Calculated properties

1. V3Sb(PO4)4 in No. 6: r2SCAN+U electron effective mass along the b axis 2.3 m₀, electron effective mass me* along the a direction 48 m₀
2. CeSi in No. 62: RPBE length of lattice vector a 8.238 Å, lattice parameter b 3.929 Å, unit-cell parameter c 5.926 Å; vs lab value: a = 8.3, b = 3.955, c = 5.952 Å (diffraction, on the paper's own axes)
3. C13H9CdNO4 in No. 15: r2SCAN+rVV10 electron DOS effective mass 10 m₀, effective density of states at the conduction band edge at 300 K 7.9e+20 per cm³, energy separation to the next conduction band 0.00 eV, mh 15 m₀, hole density-of-states effective mass 10 m₀, 300 K effective density of valence-band states NV 8e+20 per cm³
4. Ba3Mo2O8 in No. 5: r2SCAN+U theoretical minimum vertical gap between the valence and conduction bands 1.60 eV
5. Bi2TeSeCl2 in No. 156: r2SCAN shifted to the HSE06 gap with spin–orbit coupling refractive index perpendicular to the c axis at 589 nm 3.71, nc(589 nm) 3.10
6. La3Al2I2 in No. 2, silicon atom occupying an aluminum lattice site (3-fold site), 1 out of 8: HSE06 substitution energy E_sub -0.72 eV
7. chalcopyrite BeGeN2: PET-OMat-S (machine-learned potential) volume 9.4 Å^3/atom
8. rock-salt NaBr in Fm-3m: rev-vdW-DF2 length of lattice vector a 5.952 Å; vs lab value: a = 5.96 Å (cubic, single crystal)
9. Ra4Ce3O10 in No. 139: r2SCAN mean Ra Bader volume 28.7 Å^3, mean Ce Bader volume 15.1 Å^3, mean O Bader volume 15.8 Å^3
10. Zr4ZnAs in No. 124: r2SCAN mean Zr Bader volume 19.2 Å^3, mean Zn Bader volume 20.7 Å^3, mean As Bader volume 22.0 Å^3
11. ScTiSi, (001)-oriented film, ~7 Å thick, indexed on the ordered crystal's axes, outermost Sc replaced by Y: r2SCAN electronic density of states near the Fermi level (within about 0.2 eV) 0.670 states/eV per atom
12. La4NSe2S in No. 10: r2SCAN+rVV10 bulk modulus 86 GPa